## B2 NiAl (Pm-3m)
PET-OMAD-S (machine-learned potential) results
α_V/3 (300 K): 14.06 10⁻⁶/K
macroscopic Grüneisen parameter at 300 K: 2.074
C_p at 300 K: 45.90 J/(mol K)
absolute entropy at 298.15 K: 52.90 J/(mol K)
expt.: linear thermal expansion coefficient = 14.8 10⁻⁶/K (mean up to 800 C), heat capacity = 45.9 J/(mol K) (300 K), standard entropy = 54.1 J/(mol K) (cubic, 298 K)

## rutile SnO2
PET-OMAD-S (machine-learned potential) results
α_V/3 (300 K): 4.051 10⁻⁶/K
macroscopic Grüneisen parameter at 300 K: 0.844
C_p at 300 K: 56.88 J/(mol K)
absolute entropy at 298.15 K: 55.92 J/(mol K)
expt.: linear thermal expansion coefficient = 4 10⁻⁶/K (tetragonal), Grüneisen parameter = 0.88, heat capacity = 52.59 J/(mol K) (cassiterite, 298 K), standard entropy = 49 J/(mol K) (298 K)

## rock-salt CsCl (Fm-3m)
PET-OMAD-S (machine-learned potential) results
α_V/3 (300 K): 44.47 10⁻⁶/K
macroscopic Grüneisen parameter at 300 K: 1.903
C_p at 300 K: 52.98 J/(mol K)
absolute entropy at 298.15 K: 105.62 J/(mol K)
expt.: CsCl (Pm-3m): linear thermal expansion coefficient = 49.7 10⁻⁶/K (298 K), Grüneisen parameter = 2.04; CsCl (alpha): heat capacity = 52.442 J/(mol K) (298.15 K); CsCl (cubic, Pm-3m): standard entropy = 101.2 J/(mol K) (298 K)

## rock-salt ZrC
PET-OMAD-S (machine-learned potential) results
α_V/3 (300 K): 4.318 10⁻⁶/K
macroscopic Grüneisen parameter at 300 K: 1.198
C_p at 300 K: 38.22 J/(mol K)
absolute entropy at 298.15 K: 34.80 J/(mol K)
expt.: linear thermal expansion coefficient = 6.6 10⁻⁶/K (ceramic, mean up to this temperature), heat capacity = 9.13 cal/(mol K) (298.15 K), standard entropy = 33.3 J/(mol K) (cubic, 298 K)

## B2 ScRu (Pm-3m)
PET-OMAD-S (machine-learned potential) results
α_V/3 (300 K): 8.993 10⁻⁶/K
macroscopic Grüneisen parameter at 300 K: 1.555
C_p at 300 K: 47.28 J/(mol K)
absolute entropy at 298.15 K: 62.12 J/(mol K)

## antifluorite Mg2Sn (Fm-3m)
PBEsol results
α_V/3 (300 K): 16.58 10⁻⁶/K
macroscopic Grüneisen parameter at 300 K: 1.435
C_p at 300 K: 72.18 J/(mol K)
absolute entropy at 298.15 K: 103.23 J/(mol K)
expt.: linear thermal expansion coefficient = 15 10⁻⁶/K (293 K), Grüneisen parameter = 1.27 (high-temperature value, thermal expansion), heat capacity = 72.5 J/(mol K) (300 K), standard entropy = 101.5 J/(mol K) (298 K)

## rock-salt SrSe (Fm-3m)
PET-OMAD-S (machine-learned potential) results
α_V/3 (300 K): 18.00 10⁻⁶/K
macroscopic Grüneisen parameter at 300 K: 1.668
C_p at 300 K: 49.86 J/(mol K)
absolute entropy at 298.15 K: 82.18 J/(mol K)

## Nb (Im-3m)
PET-OMAD-S (machine-learned potential) results
α_V/3 (300 K): 8.370 10⁻⁶/K
macroscopic Grüneisen parameter at 300 K: 1.629
C_p at 300 K: 24.31 J/(mol K)
absolute entropy at 298.15 K: 37.39 J/(mol K)
expt.: linear thermal expansion coefficient = 7.3 10⁻⁶/K (298 K, CRC Handbook value), Grüneisen parameter = 1.59 (bcc), heat capacity = 24.5 J/(mol K) (298 K), standard entropy = 36.4 J/(mol K) (298.15 K, evaluated compilation)

## NaCl-type ScSb
PET-OMAD-S (machine-learned potential) results
α_V/3 (300 K): 13.42 10⁻⁶/K
macroscopic Grüneisen parameter at 300 K: 1.697
C_p at 300 K: 48.44 J/(mol K)
absolute entropy at 298.15 K: 71.38 J/(mol K)

## rock-salt LiCl (Fm-3m), at 5 GPa
PBEsol results
α_V/3 (300 K): 23.60 10⁻⁶/K
macroscopic Grüneisen parameter at 300 K: 1.572
C_p at 300 K: 45.60 J/(mol K)
absolute entropy at 298.15 K: 49.00 J/(mol K)
expt.: LiCl (Fm-3m) at ambient pressure: linear thermal expansion coefficient = 44 10⁻⁶/K, heat capacity = 49.6 J/(mol K), standard entropy = 59.33 J/(mol K) (298.15 K); LiCl (rock salt, Fm-3m) at ambient pressure: Grüneisen parameter = 1.821 (295 K)

## Ti (Fm-3m)
PBEsol results
α_V/3 (300 K): 8.010 10⁻⁶/K
macroscopic Grüneisen parameter at 300 K: 1.110
C_p at 300 K: 25.05 J/(mol K)
absolute entropy at 298.15 K: 34.75 J/(mol K)
expt.: Ti (II): standard entropy = 30.6 J/(mol K) (298 K); Ti (hcp, P63/mmc): linear thermal expansion coefficient = 8.35 10⁻⁶/K, Grüneisen parameter = 1.2 (293 K), heat capacity = 25 J/(mol K) (300 K)

## KNa3F4 (Pm-3m)
PET-OMAD-S (machine-learned potential) results
α_V/3 (300 K): 39.12 10⁻⁶/K
macroscopic Grüneisen parameter at 300 K: 1.870
C_p at 300 K: 197.92 J/(mol K)
absolute entropy at 298.15 K: 251.36 J/(mol K)